DFT results

Task: estimate the r2SCAN meta-GGA result for Br6 Ge1 Tl1 Y1 (P312, trigonal).
Answer: harmonic average of the effective mass of holes over crystal directions 1.759 mₑ

Q: What does GGA-PBEsol give for CaScZn4 (Pmmm) (-2% biaxial strain in the (001) plane) (remark: without LO-TO splitting)?
A: The top zone-centre optical mode is 251 cm^-1.

Q: What does r²SCAN+rVV10 give for K2PaUSe4 (P2/m)?
A: The Pa 6d contribution to N(EF) in states per eV per Pa atom is 0.29, the Pa 5f contribution to N(EF) in states per eV per Pa atom is 1.45, the U 6d contribution to N(EF) in states per eV per U atom is 0.54, the U 5f contribution to N(EF) in states per eV per U atom is 0.24 and the Se 4p contribution to N(EF) in states per eV per Se atom is 0.040.

Task: estimate the TASK result for Mo2 O7 Y2 (Fd-3m, cubic).
Answer: average DOS within approximately ±0.4 eV of the Fermi level 0.205 states/eV per atom, spin polarisation near the Fermi level 100 % and largest atomic spin magnetic moment 1.886 μ_B

Task: estimate the r2SCAN meta-GGA result for Ba2 Ir1 O6 Ta1 (Fm-3m, cubic).
Answer: me* 0.48 mₑ

Q: What does r²SCAN with HSE06 band edges give for C on O's site in BaWO4 (P21/c) (site 4e at 0.22 0.73 0.55, in the growth that favours it most) (remark: further charges may be stable)?
A: The E_f(q = -2, EF = E_VBM) is 11.25 eV.

Task: estimate the DFT-LDA result for ordered Mg0.2Cd0.8Se0.2Te0.8 (Imm2, orthorhombic).
Answer: computed band gap Eg 0.60 eV

Task: estimate the r2SCAN meta-GGA result for Pt6 Ti1 V2 (Immm, orthorhombic).
Answer: shear modulus of elasticity 104 GPa and Young's modulus (Y) 273 GPa

Task: estimate the MACE-MPA-0 (machine-learned potential) result for Li2 Na1 P2 Y1 (P-3m1, trigonal).
Answer: elastic tensor component C44 45.38 GPa, ν (Hill average) 0.180, longitudinal sound velocity vl (polycrystalline) 6.142 km/s, polycrystalline transverse sound velocity 3.837 km/s and Debye characteristic temperature from elastic data 479.6 K

Task: estimate the r²SCAN+rVV10 result for C8H12FeN2O4S (Pmc2_1, orthorhombic).
Answer: elastic modulus c44 19.1 GPa, elastic modulus c55 5.5 GPa and elastic modulus c66 3.1 GPa

Q: What does r²SCAN+U give for Al4 O7 V1 (Cmcm, orthorhombic)?
A: The constant-volume specific heat (Cv, 298 K) is 0.724 J g⁻¹ K⁻¹.

Task: estimate the r2SCAN meta-GGA result for Bi2 Pd7 Te2 (C2/m, monoclinic).
Answer: R at λ = 450 nm 48 %, R at λ = 550 nm 52 %, R at λ = 633 nm 54 % and R at λ = 650 nm 54 %

Task: estimate the r²SCAN+rVV10 result for Ge1 In2 Te1 (I-42d, tetragonal).
Answer: per-axis rms displacement of In atoms from equilibrium at 298 K 0.132 angstrom, per-axis rms displacement of Ge atoms from equilibrium at 298 K 0.123 angstrom and per-axis rms displacement of Te atoms from equilibrium at 298 K 0.116 angstrom

Q: What does r2SCAN meta-GGA give for P1 Te2 Zr6 (P-62m, hexagonal)?
A: The CIE 1976 lightness is 82, the colour parameter a* is -3, the CIE b* is 11 and the C*ab is 12.

Task: estimate the r²SCAN+U result for Fe1 Ge1 O5 V1 (C2/c, monoclinic).
Answer: computed band gap Eg 0.87 eV

Task: estimate the r2SCAN meta-GGA result for the neutral v_Zn defect (site 2 of 6) in ordered ZnSe0.125Te0.875 (Cm, monoclinic) (32-atom cell, chemical potentials of the pure elements) (remark: doubtful).
Answer: E_form 2.53 eV

Q: What does HISS give for Al1 In1 Se3 Sr1 Te1 (Aem2, orthorhombic)?
A: The computed smallest valence-to-conduction band gap at the same k-point is 2.722 eV.

Q: What does r2SCAN meta-GGA give for Ir13 Si9 Y4 (Pmmn, orthorhombic)?
A: The ⟨V_Bader⟩(Y) is 14.0 Å³, the ⟨V_Bader⟩(Ir) is 20.4 Å³ and the ⟨V_Bader⟩(Si) is 9.6 Å³.

Q: What does r²SCAN+rVV10 with HSE06 band edges give for the HfGeO4(001)/ferroelectric orthorhombic HfO2(100) interface?
A: The valence band offset ΔEv (positive if lower in HfO2) is -0.496 eV and the conduction band offset ΔEc (positive if lower in HfO2) is -0.294 eV.

Task: estimate the r²SCAN+U and HSE06 result for BaInMoF6 (P-3) (remark: has imaginary modes).
Answer: optical dielectric constant 2.87, optical refractive index 1.69, optical birefringence 0.053, electronic zero-frequency reflectivity R(0) 0.066, αe 14.6 Å³ per formula unit and highest LO frequency of the IR-active modes 508 cm^-1

Q: What does r²SCAN+rVV10 give for K2 Mg1 Np2 Se6 (C2/m, monoclinic)?
A: The valence-band separation Ev1 − Ev2 within the VBM spin channel is 0.02 eV.

Task: estimate the PET-OMat-S (machine-learned potential) result for Ag1 Te1 Tl1 (P4/nmm, tetragonal).
Answer: E_f -0.23 eV/atom
As measured, Ag1 Te1 Tl1 (Pnma) has a formation enthalpy of -64 kJ/mol (at 298 K, by electromotive force measurements).

Q: What does r²SCAN+rVV10 shifted to the HSE06 gap give for Sb1 Sr1 Zn1 (C2/m, monoclinic)?
A: The long-wavelength limit of the optical refractive index n∞ is 3.59, the optical dielectric constant is 12.9, the optical constant n at 589 nm is 4.34, the long-wavelength birefringence is 0.469, the birefringence at 589 nm is 0.755 and the direct absorption onset at α = 1 μm⁻¹ is 1.01 eV.

Q: What does r²SCAN+rVV10 give for Ag2 Ba1 S3 Si1 Te1 (P1, triclinic)?
A: The elastic modulus c44 is 18.1 GPa, the elastic modulus c55 is 19.2 GPa, the elastic modulus c66 is 16.9 GPa, the elastic modulus c14 is 6.9 GPa, the elastic modulus c15 is -8.2 GPa and the elastic modulus c16 is -7.7 GPa.

Q: What does r2SCAN meta-GGA give for Rh1 Si2 Sr1 (Cmcm, orthorhombic)?
A: The Drude plasma frequency is 4.41 eV, the rms Fermi velocity ⟨v_F²⟩^(1/2) is 6.75 ×10⁵ m/s, the ρ0λ product is 17.8 ×10⁻¹⁶ Ω m², the plasma frequency along the direction where it is lowest is 3.24 eV, the maximum plasma frequency is 5.52 eV and the product of resistivity and electron mean free path along the most favourable axis is 11.9 ×10⁻¹⁶ Ω m².

Q: What does r2SCAN meta-GGA give for O7 P1 Sc3 (R3m, rhombohedral) (remark: has imaginary modes)?
A: The frequency of the highest phonon mode is 1131 cm^-1 and the highest zone-center longitudinal optical phonon frequency is 1131 cm^-1.

Q: What does r²SCAN+U shifted to the HSE06 gap give for La1 O4 Sr1 V1 (I4mm, tetragonal)?
A: The n(E ⊥ c) at 589 nm is 2.16 and the index of refraction for c-polarized light (589 nm) is 2.13.

Q: What does r²SCAN+rVV10 give for Co1 I1 Se1 (Pmmn, orthorhombic)?
A: The EFG Vzz (I) is -38.5 ×10²¹ V/m², the asymmetry parameter η of the I EFG tensor is 0.06, the unsigned quadrupole coupling constant (QCC) of I is 640 MHz and the highest NQR transition frequency for I is 192 MHz.

Task: estimate the r²SCAN with HSE06 band edges result for C on O's site in cristobalite-type BAsO4 (I-4) (remark: further charges may be stable).
Answer: zero-phonon energy for electron capture at a centre of charge +1 4.29 eV, relaxation energy for electron capture in charge state +1 1.48 eV, mean energy of the phonons coupled to electron capture by a center of charge +1 68 meV, PL peak position for radiative electron capture by the +1 charge state 2.81 eV and emission linewidth at 300 K for electron capture by the +1 charge state 0.80 eV

Task: estimate the r²SCAN+rVV10 result for ZnIn2Cl8 (C2/m).
Answer: in-plane electron mass 0.46 mₑ, DOS effective mass md* of the conduction band 0.47 mₑ, electron effective density of states (Nc) at 300 K 8e+18 per cm³, energy offset of the second conduction band from the first 0.84 eV, effective mass of holes 3.6 mₑ and hole effective mass parallel to the layers 5.0 mₑ

Q: What does r2SCAN meta-GGA give for plumbic oxide (Fm-3m, cubic) (under 3 GPa)?
A: The volume is 12.4 Å^3/atom.
When PbO2 (P42/mnm) at ambient pressure is measured, the volume is 13.87 Å³/atom (diffraction).

Q: What does r2SCAN meta-GGA give for Mo1 Ti2 V1 (Fm-3m, cubic)?
A: The Ti 3d contribution to N(EF) in states per eV per Ti atom is 0.83, the V 3d contribution to N(EF) in states per eV per V atom is 0.68 and the Mo 4d contribution to N(EF) in states per eV per Mo atom is 0.78.